Calculated properties

At the DD-RSH-CAM level, PtSeO₄ (space group Cmcm) (at 5 GPa) shows a calculated E_g (direct) of 2.384 eV.
At the WC level, barium aluminum tantalate (space group Fm3̄m) shows a calculated E_g (direct) of 3.613 eV.
According to HISS+SOC, CdZn₃S₄ (space group P3m1) has a calculated E_g (direct) of 3.177 eV. Experimentally, Cd0.25Zn0.75S (alloy, P63mc) has a band gap of 3.2 eV (film, optical absorption).
According to HSE06+D3(BJ), a two-dimensional crystal of WMo₂S₆ (space group Cm) (1 layer) has a calculated E_g (direct) of 2.108 eV and a m_h* (harmonic average over directions) of 0.500 mₑ.
According to r2SCAN, BeMg3SeTe3 (space group Amm2) has a calculated E_g (direct) of 2.638 eV.
At the HISS level, In3Ga2Al2As7 (space group I-4m2) shows a calculated E_g (direct) of 1.570 eV, a m_h* (harmonic average over directions) of 0.191 mₑ, an arithmetic mean of the Voigt and Reuss shear moduli of 41.75 GPa, a modulus of elasticity (Hill average) of 105.2 GPa, a second-order elastic constant C11 of 136.3 GPa and a second-order elastic constant C12 of 28.26 GPa.
According to DD-r2SCANH+SOC, CaGaH₅ (space group P2₁) (+1% biaxial strain in the (001) plane) has a calculated E_g (direct) of 5.003 eV.
At the HSE06 level, Rb₂AuBr (space group R3̄m) (on the lattice of Rb2AuCl) shows a calculated E_g (direct) of 3.568 eV.
According to mTASK, TiAuIn (space group F4̄3m) (+3% biaxial strain in the (001) plane) has a calculated E_g (direct) of 1.002 eV.
At the PBE0 level, In₆GaP₃As₄ (space group R3m) shows a calculated E_g (direct) of 1.276 eV.
At the PBEsol level, wurtzite aluminium nitride (space group P6₃mc) (-1.6% biaxial strain in the (11-20) plane) shows a calculated E_g (direct) of 4.170 eV. In the lab, unstrained AlN (2H, P63mc) shows a band gap of 6.2 eV (300 K).
At the r2SCAN+D3(BJ)-ATM level, InAl₄SbAs₄ (space group Imm2) (+1.5% biaxial strain in the (001) plane) shows a calculated E_g (direct) of 1.324 eV.
According to PBE0-1/3, chalcopyrite silver indium disulfide (space group I4̄2d) has a calculated E_g (direct) of 2.786 eV. In the lab, it shows a band gap of 1.9 eV (chalcopyrite, 298 K, low-temperature form).
According to optB86b-vdW, AgAlTe2 (space group I-42d) has a calculated E_g (direct) of 1.080 eV. When AgAlTe2 (I-42d) is measured, the band gap is 2.27 eV (300 K, room-temperature measurement quoted from Tell et al.).
According to HSE06+D3, C₂H₄P₄ (space group Cc) (at 1.5 GPa) has a calculated E_g (direct) of 2.273 eV.
At the HSE03 level, KNaGe₂As₂ (space group P3m1) shows a calculated E_g (direct) of 0.920 eV.
According to HISS, Cs5H4F (space group C2/m) has a calculated E_g (direct) of 3.998 eV.
According to HSE06, MgAg₂SiS₄ (space group I4̄2m) (at 2 GPa) has a calculated E_g (direct) of 2.856 eV.
According to HSE06, Zn₃MoO₆ (space group R3) has a calculated E_g (direct) of 3.235 eV and a m_h* (harmonic average over directions) of 1.071 mₑ.
According to HSE06, Mg₂Cd₂Zn₃S₇ (space group Cm) has a calculated E_g (direct) of 3.141 eV.
At the DD-RSH-CAM level, ZnGaPS (space group R3m) shows a calculated E_g (direct) of 3.126 eV.
At the r2SCANh level, MgHfN₂ (space group P3m1) (-1.5% biaxial strain in the (11-20) plane, other dimensions held) shows a calculated E_g (direct) of 4.415 eV.
According to HSE06+D3(BJ), C₁₄H₈ClNO₂ (space group P2₁2₁2₁) (at 3 GPa) has a calculated E_g (direct) of 2.685 eV.
At the HSE06 level, Pb₄HgS₅ (space group I4) shows a calculated E_g (direct) of 1.551 eV.